Computed values

| Formula | Symmetry | Case | Functional | Remark | Result |
|---|---|---|---|---|---|
| (001)-oriented orthorhombic LaBa₂O₃ surface | Immm | d_slab = 11.5 Å | hybrid DFT (HSE06) | - | density of states within about 0.2 eV of the Fermi energy 0.269 states/eV per atom |
| orthorhombic GaMg₂Si | Amm2 | - | DFT (r2SCAN) | - | ρλ along the worst axis 29.5 ×10⁻¹⁶ Ω m² |
| monoclinic V₄CaO₈ | Cm | - | r²SCAN+U | - | Bader volume averaged over Ca sites 13.8 Å³; Bader volume averaged over V sites 7.4 Å³; Bader volume averaged over O sites 12.8 Å³ |
| (100)-oriented tetragonal Mn₃Sr₂As₂O₂ surface | I4/mmm | d_slab = 5.8 Å | hybrid DFT (HSE06) | - | computed band gap 0.00 eV |
| orthorhombic EuK₂I₄ | Pbam | - | r²SCAN+rVV10 | - | magnitude of ms(Eu) with SOC 6.91 μB; net spin magnetic moment including spin–orbit interaction 6.98 μB per formula unit |
| monoclinic ScNbP₂O₁₂S | Cc | - | DFT (r2SCAN) | - | density ρ 2.84 g/cm^3 |
| P4/mmm TiAl(001) on Pnma Rb2ZnCl4(001) | - | - | r²SCAN+rVV10 with HSE06 band edges | this method failed a lab check: a barrier's change between two metals on one substrate | Ec − EF at the interface 0.713 eV; EF − Ev at the interface 5.25 eV |
| CsCrSO6 | P312 | spins up-up-down | DFT (r2SCAN) | - | maximum local spin moment 1.202 μB; ΔE relative to the FM-initialised state 0.317 meV per Cr atom |
| tetragonal SnZn₂Se₄ | I4̄ | vacant tin site | r²SCAN+rVV10 with HSE06 band edges | further charges may be stable | charge-state transition level (+1/+2) referenced to the VBM 0.59 eV; charge-state transition level (+1/+2) under the CBM 1.18 eV; charge-state transition level (0/+1) referenced to the VBM 1.03 eV; charge-state transition level (0/+1) under the CBM 0.74 eV; charge-state transition level (-1/0) referenced to the VBM 1.23 eV; charge-state transition level (-1/0) under the CBM 0.54 eV |
| (110)-oriented tetragonal AlIr₂Ta₂Sb surface | I4̄2d | d_slab = 6.4 Å | DFT (LDA) | - | computed band gap 0.00 eV |
| KV5Se8 | Cm | - | DFT (r2SCAN) | - | volume 21.4 Å³ per atom |
| tetragonal PdIrRu₄Ge₂ | P4̄m2 | - | DFT (r2SCAN) | doubtful: it includes the strain energy of another functional's geometry | formation energy per atom 0.00 eV atom⁻¹ |
| orthorhombic GaIr₂Ni₅ | Fmmm | - | DFT (r2SCAN) | - | number of 4p electrons per gallium atom in filled states 2.7; gallium 4p band centre (filled states only, Fermi level at zero) -4.44 eV |
| (010)-oriented monoclinic TaTi₂Hf₃N₆ surface | C2/m | d_slab = 9.3 Å | HISS | - | density of states within about 0.2 eV of the Fermi energy 0.278 states/eV per atom |
| rhombohedral Mg₃TeO₆ | R3 | - | a hybrid's calculation of manganese's light (HSE06 ΔSCF on r²SCAN+U's structure, scaled to measurement) | - | photon energy of Mn(II) emission 1.852 eV |
| KNiRhCl6 | P312 | neutral Kr interstitial, 27-atom cell | DFT (PBEsol) | - | computed maximum bandgap in the neighbourhood of the Fermi energy 1.160 eV; computed occupied-unoccupied gap 1.160 eV |